Computed values

Task: estimate the r2SCAN+U+rVV10 result for orthorhombic LaFeO3 (Pnma).
Answer: volume 12 Å³/atom
Experimentally, it has a volume of 12.10 Å³/atom (50 K, diffraction).

Task: estimate the r2SCAN+U result for CuNOF4 (Cc).
Answer: bulk modulus 41 GPa